DFT-PBE predicts that Cs2Pt in P63/mmc has an atomic volume of 41 Å^3/atom. DFT (r2SCAN) gives AlOF in Pmn21 an atomic volume of 9 Å^3/atom. DFT (r2SCAN) gives Zr3V2Si3C in P63/mcm an atomic volume of 15 Å^3/atom. PET-OMat-S (machine-learned potential) predicts that carobbiite (potassium fluoride) (+3% biaxial strain in the (001) plane) has an atomic volume of 21 Å^3/atom. In experiments on unstrained KF (Fm-3m), the volume is 19.11 Å³/atom (diffraction). DFT (r2SCAN) predicts that Np3Ni4Ge4 in Immm has an atomic volume of 17 Å^3/atom. DFT-PBEsol predicts that wurtzite gallium nitride in P6_3mc has an atomic volume of 11 Å^3/atom. In the lab, GaN (P63mc) shows a volume of 11.52 Å³/atom (diffraction). DFT (r2SCAN) predicts that tetragonal Ni2TiSi2 in I4/mmm has an atomic volume of 13 Å^3/atom. DFT (r2SCAN) gives monoclinic TiLu2SrO6 in P2_1 an atomic volume of 13 Å^3/atom. DFT (r2SCAN) gives monoclinic RuNb3As8 in Cm an atomic volume of 18 Å^3/atom. r²SCAN+rVV10 predicts that tetragonal Zr3O4TeS in P4mm has an atomic volume of 15 Å^3/atom. DFT-PBEsol gives zinc-blende GaAs in F-43m (+1.5% biaxial strain in the (001) plane) an atomic volume of 23 Å^3/atom. Experimentally, unstrained GaAs (F-43m) has a volume of 22.59 Å³/atom (diffraction). DFT-PBE predicts that trigonal MnLiNaS2 in P3m1 has an atomic volume of 19 Å^3/atom. DFT-PBE gives wurtzite aluminum antimonide in P6_3mc an atomic volume of 30 Å^3/atom. In the lab, AlSb (F-43m) shows a volume of 28.86 Å³/atom (diffraction). DFT-PBEsol gives hexagonal Nb3Bi2S6 in P-62m an atomic volume of 22 Å^3/atom. DFT-PBEsol gives Heusler ZrNi2Ga in Fm-3m an atomic volume of 14 Å^3/atom. Experiment gives ZrNi2Ga (Fm-3m) a volume of 14.21 Å³/atom (diffraction). r²SCAN+rVV10 gives trigonal Cs2SF6 in P-3m1 an atomic volume of 18 Å^3/atom. DFT (r2SCAN) gives tetragonal GaCa5Si2 in I4/mcm an atomic volume of 28 Å^3/atom. r²SCAN+rVV10 predicts that tetragonal Sn2SrBr2F4 in I4/mmm has an atomic volume of 19 Å^3/atom. DFT (r2SCAN) gives Li2PtAu in Imm2 an atomic volume of 14 Å^3/atom. DFT (r2SCAN) gives hexagonal MoSrN2 in P6_3/mmc an atomic volume of 12 Å^3/atom. DFT (r2SCAN) predicts that monoclinic sodium carbonate in C2/m has an atomic volume of 11 Å^3/atom. In experiments on it, the volume is 11.39 Å³/atom (110 K, diffraction). DFT-PBEsol gives In3Ge in Fm-3m an atomic volume of 24 Å^3/atom. DFT-PBEsol predicts that trigonal AlBNP in P3m1 (-1% uniaxial strain along [11-20]) has an atomic volume of 11 Å^3/atom. DFT (r2SCAN) gives cubic Au3IrGd4 in Im-3m an atomic volume of 23 Å^3/atom. MACE-MPA-0 (machine-learned potential) gives monoclinic AlCuNi in Cm an atomic volume of 12 Å^3/atom. LAK gives cubic CdCu in Pm-3m (+1.5% biaxial strain in the (001) plane) an atomic volume of 17 Å^3/atom. DFT-PBEsol predicts that tetragonal ordered Sc0.5Al0.5N in P4/mmm (+2.4% uniaxial strain along [110]) has an atomic volume of 10 Å^3/atom. PBE+D3(BJ) predicts that trigonal ordered Ge0.75Si0.25 in P3m1 (-4.5% biaxial strain in the (0001) plane) has an atomic volume of 21 Å^3/atom. r²SCAN+rVV10 predicts that orthorhombic Pb2SeBr2 in Pnma has an atomic volume of 30 Å^3/atom. DFT (r2SCAN) gives rhombohedral NpPaO2F6 in R-3 an atomic volume of 13 Å^3/atom. DFT (r2SCAN) gives trigonal Ga2SrH2 in P-3m1 an atomic volume of 16 Å^3/atom. In the lab, Ga2SrH2 (P-3m1) shows a volume of 15.71 Å³/atom (diffraction). DFT (r2SCAN) gives orthorhombic strontium uranate in Pbcm an atomic volume of 15 Å^3/atom.